DFT results

Compound & Space group & System & Functional & Result & observed \\
\hline
TlCuHfSe$_{3}$ & No. 63 & - & r2SCAN shifted to the HSE06 gap & refractive index along the a axis at 589 nm 3.42; RI at 589 nm (along b) 3.26; RI at 589 nm (along c) 3.83 & - \\
YMoC2 & Pnma & (100) surface, ending in C over C and YMo & r2SCAN & specific surface energy 2.12 J/m2 & - \\
Rh$_{6}$Zn$_{5}$Ge & No. 65 & - & r2SCAN & modulus of rigidity 88.9 GPa; modulus of elasticity 232 GPa; Poisson's ratio (μ) 0.31; density 10.6 g/cm³; K 201 GPa; universal anisotropy factor A$_{U}$ 0.30 & - \\
Hf$_{2}$Pd & No. 139 & - & LAK & average volume per atom 20.2 Å3/atom & volume = 19.48 Å³/atom (diffraction) \\